Calculated properties

C$_{13}$H$_{14}$FIN$_2$ in P$\bar{1}$, triclinic | r2SCAN+rVV10 | G: 5.3 GPa | E: 13.8 GPa | Poisson coefficient: 0.30 | mass per unit volume: 1.83 g/cm^3 | bulk modulus: 10.7 GPa | universal elastic anisotropy (A$_U$): 2.5
W$_2$ZrN$_4$ in Pnnm, orthorhombic | r2SCAN | G: 181 GPa | E: 444 GPa
TiNb14Al in P4/mmm | r2SCAN | G: 31.5 GPa | E: 89.0 GPa | Poisson coefficient: 0.41 | mass per unit volume: 8.00 g/cm^3 | bulk modulus: 166 GPa | universal elastic anisotropy (A$_U$): 1.1
Y$_6$As$_3$P$_2$Te in C2/m, monoclinic | r2SCAN | G: 56.9 GPa | E: 139 GPa | Poisson coefficient: 0.22 | mass per unit volume: 5.29 g/cm^3 | bulk modulus: 82.0 GPa | universal elastic anisotropy (A$_U$): 0.50
Pt$_4$Pd$_3$W$_2$ in C2/m, monoclinic | r2SCAN | G: 115 GPa | E: 304 GPa | Poisson coefficient: 0.32 | mass per unit volume: 18 g/cm^3 | bulk modulus: 274 GPa | universal elastic anisotropy (A$_U$): 0.62
VTi$_{15}$O$_{24}$ in P1, triclinic | r2SCAN+U | G: 74.4 GPa | E: 198 GPa | Poisson coefficient: 0.33 | mass per unit volume: 4.44 g/cm^3 | bulk modulus: 193 GPa | universal elastic anisotropy (A$_U$): 0.20
orthorhombic germanium(II) sulfide in Pnma, orthorhombic | r2SCAN+rVV10 | G: 23.6 GPa | E: 56.4 GPa | Poisson coefficient: 0.20 | mass per unit volume: 4.12 g/cm^3 | bulk modulus: 26.4 GPa | universal elastic anisotropy (A$_U$): 1.5 [measured: density 4.2 g/cm³ (orthorhombic, B16 type), bulk modulus 40.7 GPa (alpha-SnS type)]
Sn$_5$Ni$_{24}$Mn$_3$ in Pm$\bar{3}$m, cubic | r2SCAN | G: 84 GPa | E: 219 GPa
LiCd2GaS4 in I-42m | r2SCAN | G: 19.8 GPa | E: 52.7 GPa | Poisson coefficient: 0.33 | mass per unit volume: 3.93 g/cm^3 | bulk modulus: 52.1 GPa | universal elastic anisotropy (A$_U$): 1.1
Cu$_2$Mg$_3$Ca$_4$ in C2/m, monoclinic | r2SCAN | G: 14.9 GPa | E: 38.1 GPa | Poisson coefficient: 0.28 | mass per unit volume: 2.37 g/cm^3 | bulk modulus: 28.6 GPa | universal elastic anisotropy (A$_U$): 1.2
AgCu2F6 in C2/m | r2SCAN | G: 18.1 GPa | E: 49.9 GPa | Poisson coefficient: 0.38 | mass per unit volume: 5.05 g/cm^3 | bulk modulus: 61.4 GPa | universal elastic anisotropy (A$_U$): 1.1
GaAu$_4$Ge in P2/m, monoclinic | r2SCAN | G: 17.7 GPa | E: 50.1 GPa | Poisson coefficient: 0.42 | mass per unit volume: 14.3 g/cm^3 | bulk modulus: 88.4 GPa | universal elastic anisotropy (A$_U$): 2.7
Rb2AlH2F3 in Cmmm | r2SCAN | G: 16 GPa | E: 39 GPa
Sn$_2$InPt$_3$Y$_3$ in Amm2, orthorhombic | r2SCAN | G: 52.2 GPa | E: 136 GPa | Poisson coefficient: 0.31 | mass per unit volume: 10.3 g/cm^3 | bulk modulus: 116 GPa | universal elastic anisotropy (A$_U$): 0.75
V2AlC MAX phase in P63/mmc | r2SCAN | G: 139 GPa | E: 333 GPa [measured: shear modulus 116 GPa (polycrystal, ultrasonic speeds of sound), Young's modulus 277 GPa (polycrystal, sound velocity)]
CrMg$_{14}$CaO$_{16}$ in Pmmm, orthorhombic | r2SCAN+U | G: 118 GPa | E: 285 GPa | Poisson coefficient: 0.20 | mass per unit volume: 3.67 g/cm^3 | bulk modulus: 161 GPa | universal elastic anisotropy (A$_U$): 0.20
AuCu$_4$Ca in F$\bar{4}$3m, cubic | r2SCAN | G: 35.2 GPa | E: 95.2 GPa | Poisson coefficient: 0.35 | mass per unit volume: 9.18 g/cm^3 | bulk modulus: 109 GPa | universal elastic anisotropy (A$_U$): 0.01
GaCa$_6$N$_5$ in P6$_3$/mcm, hexagonal | r2SCAN | G: 34.1 GPa | E: 89.3 GPa | Poisson coefficient: 0.31 | mass per unit volume: 3.04 g/cm^3 | bulk modulus: 78.6 GPa | universal elastic anisotropy (A$_U$): 2.2
Al2Hf5N3 in R-3m | r2SCAN | G: 131 GPa | E: 317 GPa
Ti$_4$ScN$_5$ in Immm, orthorhombic | r2SCAN | G: 194 GPa | E: 472 GPa | Poisson coefficient: 0.22 | mass per unit volume: 5.19 g/cm^3 | bulk modulus: 277 GPa | universal elastic anisotropy (A$_U$): 0.05
Si$_2$TeSe$_2$ in Cc, monoclinic | r2SCAN+rVV10 | G: 6 GPa | E: 16 GPa
Sc6Rh5Au in Cmmm | r2SCAN | G: 39.8 GPa | E: 109 GPa | Poisson coefficient: 0.37 | mass per unit volume: 7.98 g/cm^3 | bulk modulus: 143 GPa | universal elastic anisotropy (A$_U$): 0.81
Sn$_3$Cu$_2$Mn$_2$ in Pnma, orthorhombic | r2SCAN | G: 44 GPa | E: 110 GPa
GaSiS$_3$ in P$\bar{3}$1m, trigonal | r2SCAN+rVV10 | G: 21.1 GPa | E: 53.9 GPa | Poisson coefficient: 0.28 | mass per unit volume: 3.23 g/cm^3 | bulk modulus: 28.5 GPa | universal elastic anisotropy (A$_U$): 11